Simulation summary

Compound  Space group  Case  Functional  Remark  Result  experiment
C40 CrSi2  P6222  neutral Si vacancy, Si-rich  r²SCAN  -  unrelaxed E_form 2.58 eV  -
Ag3(PO4)2  P21/c  -  r²SCAN  -  C44 20.3 GPa; C55 17.1 GPa; C66 38.2 GPa; C15 0.1 GPa; C25 -2.2 GPa; C35 5.6 GPa  -
potassium sodium niobate  Pm, #6  -  HSE06  -  calculated smallest valence-to-conduction band separation at the same k-point 3.75 eV; calculated electronic band gap Eg with SOC included 3.35 eV  -
amorphous Sb27Sn8Se65  -  -  r²SCAN+rVV10  a learned potential made the glass  specific heat capacity in the harmonic approximation at 500 K 0.263 kJ/(kg K); specific heat capacity in the harmonic approximation at 600 K 0.264 kJ/(kg K)  -
Hf3Sn  I4/mmm, #139  -  BEEF-vdW  -  magnetization M 0.0 μB per atom  -
Ca2MgAu4Ga3  P-4m2  -  r²SCAN+SOC  -  DOS within ~0.2 eV of EF 0.417 states/eV per atom  -
Ag2Sc2TiS6  P-31m, #162  -  r²SCAN  -  modulus of the sulfur nuclear quadrupole coupling e²Qq/h 6.29 MHz; highest S NQR frequency 3.56 MHz  -
BaY(BO3)2  C2/c, #15  -  r²SCAN  -  resistivity–mean free path product along the worst axis 262 ×10⁻¹⁶ Ω m²; current spin polarisation P -100 %  -
C16H4Br4N4  P-1, #2  -  HSEsol  -  calculated lowest direct bandgap 2.283 eV  -
SrLaAsSe  R3m, #160  H interstitial defect (H_i), growth conditions most conducive to defect formation  r²SCAN+rVV10 with HSE06 band edges  -  energy of defect formation with the Fermi level at the gap centre 0.94 eV  -
Ca3Cr3(PO4)4  P-1  -  r²SCAN+U  -  avg. Bader vol. (Ca) 12.3 Å3; avg. Bader vol. (Cr) 11.7 Å3; avg. Bader vol. (P) 2.8 Å3; avg. Bader vol. (O) 15.4 Å3  -
La3WO6(BO3)  P63, #173  -  r²SCAN  -  largest linear electro-optic coefficient 3.04 pm/V; maximum electro-optic figure of merit n³r 26.8 pm/V; highest n³r normalized by the relative permittivity in the field direction 1.11 pm/V  -
LaNiSi2  R-3m  on the lattice of SrNiSi2  HSE06  without LO-TO splitting  top zone-centre optical mode 321 1/cm  -
amorphous Si50Al40Ti10 oxide  -  -  r²SCAN+rVV10  a learned potential made the glass  mass per unit volume 2.73 g/cm³  -
KIrS2  R-3m, #166  (11-20) facet, t_film = 3.7 Å  optB86b-vdW  -  WF 2.9 eV  -
cobalt carbonate  R-3c, #167  at a temperature of 600 K  r²SCAN+U  -  κL 5.0 W/m-K; lattice thermal conductivity without isotope scattering 5.1 W/m-K; phonon thermal conductivity for a grain size of 100 nm 4.3 W/m-K; phononic thermal diffusivity 1.4 mm²/s; CV 3.64 MJ/(m³ K); anharmonic phonon linewidth as a percentage of phonon frequency (weighted by heat capacity) 2.6  -
RbTmO2  R-3m  -  HSE06  4f levels left out  calculated band gap Eg 5.2 eV  -
Cs6Cd2O5  Cm, #8  -  r²SCAN with spin–orbit coupling  -  hole-band spin splitting 5 meV; spin-orbit-induced spin splitting in the conduction band 0.00 meV  -
hexagonal Mn5Si3  -  (0001) facet, top layer Mn3Si3, then 2 Mn  r²SCAN  -  WF 4.3 eV  -
Fe6PbSi  P4/mmm, #123  -  AM05  -  DOS within ~0.2 eV of EF 0.806 states/eV per atom; spin polarization near EF -35.48 %; highest spin magnetic moment among all atomic sites 2.625 Bohr magnetons  -
Y6WO12  R-3, #148  native Y interstitial (Y_i)  r²SCAN with HSE06 band edges  further charges may be stable  zero-phonon line (ZPL) for hole capture at q = +2 2.89 eV; E_rel (h⁺ capture at q = +2) 0.93 eV; luminescence peak if a centre of charge +2 captures a hole radiatively 1.96 eV; luminescence band width at 300 K for capture of a hole by the defect with charge +2 0.65 eV  -
Pb3In2S6  C2/m, #12  -  r²SCAN  -  total (electronic + ionic) dielectric constant 55  -
Rh5SnAs  P4/mmm, #123  -  HSE06  -  calculated band gap Eg 0.0 eV  -
PbSnTe2  R3m, #160  at a temperature of 300 K  r²SCAN+rVV10  -  κL 0.94 W/m-K; lattice thermal conductivity without isotope scattering 0.94 W/m-K; phonon thermal conductivity for a grain size of 100 nm 0.76 W/m-K; phononic thermal diffusivity 0.78 mm²/s; CV 1.20 MJ/(m³ K); anharmonic phonon linewidth as a percentage of phonon frequency (weighted by heat capacity) 2.7  Pb0.5Sn0.5Te (alloy, Fm-3m): thermal conductivity 0.77 W/(m K) (295 K, less the electrons' part)